Task: estimate the HSE06 + spin-orbit coupling result for conduction-band electrons in CaSr5Te6 (C2/m).
Answer: thermoelectric power (TEP) at 900 K with doping of 1e+18 per cubic centimetre -620 uV/K, thermoelectric power (TEP) at 900 K with doping of 1e+19 per cubic centimetre -422 uV/K, thermoelectric power (TEP) at 900 K with doping of 1e+20 per cubic centimetre -230 uV/K and thermoelectric power (TEP) at 900 K with doping of 1e+21 per cubic centimetre -75 uV/K

Task: estimate the r2SCAN+rVV10 with HSE06 band edges result for Zr on Pr's site in PrOBr (P4/nmm) (remark: 4f levels left out).
Answer: (0/1+) CTL above the VBM 4.04 eV and donor ionization energy (0/1+) 1.49 eV

Q: What does r2SCAN+rVV10 give for TaN (10-10) [P-6m2] grown on tetragonal NbPd3 (001)?
A: The work per unit area to separate the interface into two free surfaces is 3.25 J m⁻², the smallest cross-interface atomic separation is 2.05 angstrom and the work function difference (TaN minus NbPd3) is 0.70 eV.

Q: What does hybrid DFT (HSE06) give for Ga2Pd (Fm-3m)?
A: The theoretical E_gap is 0.00 eV.

Task: estimate the r2SCAN+U result for MnNa2F4 (Pbam).
Answer: mean atomic volume 12.6 Å^3/atom

Task: estimate the r2SCAN+rVV10 result for C9H10O4 (P-1).
Answer: m*_DOS (electrons) 7.0 m_0, Nc at 300 K 4.7e+20 cm⁻³, energy separation to the next conduction band 0.01 eV, mh 5.4 m_0, mdh* 7.4 m_0 and Nv at 300 K 5e+20 cm⁻³

Task: estimate the DFT (PBEsol) result for Cr2Ti2CN3 (Cmm2) (+1.5% uniaxial deformation along [001], cell otherwise fixed).
Answer: N(E) within ~0.4 eV of EF 0.544 states/eV per atom, largest local spin magnetic moment μ_spin 1.996 μB, E_strain 3.140 meV atom⁻¹ and stress along the uniaxial loading direction (positive for tension) 8.065 GPa

Task: estimate the hybrid DFT (HSE06) result for Cu(PF6)F (Imma).
Answer: maximum magnitude of the atomic-sphere moment μ(Cu) 0.82 μB

Task: estimate the r2SCAN+U result for UCsBr6 (R-3m).
Answer: enthalpy of formation -1.62 eV atom⁻¹

Task: estimate the N12 result for cobalt substituting for chromium (CoCr) in Pd6MnCr (P4/mmm) (1 out of 4) (remark: doubtful: it includes the strain energy of another functional's geometry).
Answer: energy of substitution 0.28 eV

Q: What does DFT (r2SCAN) give for La2Pd5Si (I4mm)?
A: The average Bader volume per La atom is 21.3 Å³, the average Bader volume per Pd atom is 21.7 Å³ and the average Bader volume per Si atom is 15.0 Å³.

Task: estimate the DFT (r2SCAN) result for a (01-12)-oriented surface of Hf4Rb4Ge3O16 (R3m) (remark: may be polar).
Answer: surface energy per unit area 0.81 J m⁻²

Q: What does r2SCAN+U give for hollandite Cr4KO8?
A: The local magnetic moment on Cr is 2.00 μB.

Q: What does r2SCAN with HSE06 band edges give for antisite oxygen on the nitrogen sublattice (ON) in Sn2OCN2 (Pccn) (in equilibrium with the host's decomposition products)?
A: The defect formation energy of the +1 charge state for EF at the valence band edge is 0.31 eV and the defect formation energy of the -1 charge state for EF at the valence band edge is 3.12 eV.

Task: estimate the hybrid DFT (HSE06) result for CaIrO3-type CoNaF3.
Answer: largest local spin magnetic moment μ_spin 2.732 μB
In the lab, CoNaF3 (Pnma) shows an ordered moment of 2.89 μB (for Co, at 4 K, by neutron diffraction, on a powder).

Task: estimate the hybrid DFT (HSE06) result for RhTlRb2Br6 (Fm-3m).
Answer: theoretical Eg (direct) 1.97 eV, theoretical band gap with SOC 1.77 eV and theoretical min. direct gap (incl. SOC) 1.77 eV

Task: estimate the DFT (r2SCAN) result for neutral antisite arsenic on the copper sublattice (AsCu) in CuBaAsS4 (I-4) (28-atom cell, chemical potentials of the pure elements).
Answer: E_f 0.94 eV

Task: estimate the Boltzmann equation in r2SCAN result for Mo6ThSe2S6 (P-1) (temperature: 300).
Answer: Tr(κL)/3 (r2SCAN, T = 300 K) 3.28 W m⁻¹ K⁻¹, lattice contribution to the thermal conductivity along the least conducting axis at 300 K, calculated by solving the BTE with the r²SCAN functional 2.76 W m⁻¹ K⁻¹, κL,max/κL,min at 300 K (r2SCAN, BTE) 1.44, mean phonon Γ/ω (r2SCAN, 300 K) 0.9 % and relative coherence contribution to the lattice thermal conductivity at 300 K (BTE, r2SCAN) 3.34 %

Task: estimate the r2SCAN+U result for t-FeLiO2 (Pna2_1) (600 K).
Answer: κ_lat (a axis) 7.8 W m⁻¹ K⁻¹, lattice thermal conductivity along the b axis 7.5 W m⁻¹ K⁻¹ and lattice part of the thermal conductivity along c 8.7 W m⁻¹ K⁻¹

Task: estimate the r2SCAN+rVV10 with HSE06 band edges result for nitrogen substituting for oxygen (NO) in WOF4 (I4) (remark: further charges may be stable).
Answer: ZPL energy for electron capture by the 0 charge state 2.55 eV, reorganisation energy λ for electron capture by a centre of charge 0 1.14 eV, average phonon energy for electron capture in charge state 0 64 meV, lower limit of the Huang-Rhys parameter for electron capture at q = 0 17.8, configuration-coordinate crossing-point barrier for electron capture by the 0 charge state 0.44 eV and PL peak position for radiative electron capture by the 0 charge state 1.41 eV

Task: estimate the r2SCAN+rVV10 result for GeAsTe3 (P21/m).
Answer: average phonon frequency of the Ge atoms 117 cm-1, average phonon frequency of the As atoms 116 cm-1 and average phonon frequency of the Te atoms 91 cm-1

Q: What does DFT (r2SCAN) give for iridarsenite (IrAs2) (600 K)?
A: The median MFP of heat-carrying phonons is 65 nm, the median velocity of the phonons responsible for heat conduction is 2.8 km/s and the median lifetime of heat-carrying phonons is 20 ps.

Task: estimate the r2SCAN+U result for glaserite-type Na3FeP2O8.
Answer: elastic constant C44 50.4 GPa, elastic constant C55 34.0 GPa, elastic constant C66 50.1 GPa, elastic constant C15 18.4 GPa, elastic constant C25 -2.4 GPa and elastic constant C35 4.7 GPa

Task: estimate the r2SCAN+rVV10 result for C8H24Cl2N2O (C2/c).
Answer: unsigned quadrupole coupling constant (QCC) of N 1.00 MHz, highest NQR transition frequency for N 0.785 MHz, Vzz at the Cl nucleus 3.31 ×10²¹ V/m², quadrupole asymmetry parameter for chlorine 0.50, unsigned quadrupole coupling constant (QCC) of Cl 6.54 MHz and highest NQR transition frequency for Cl 3.40 MHz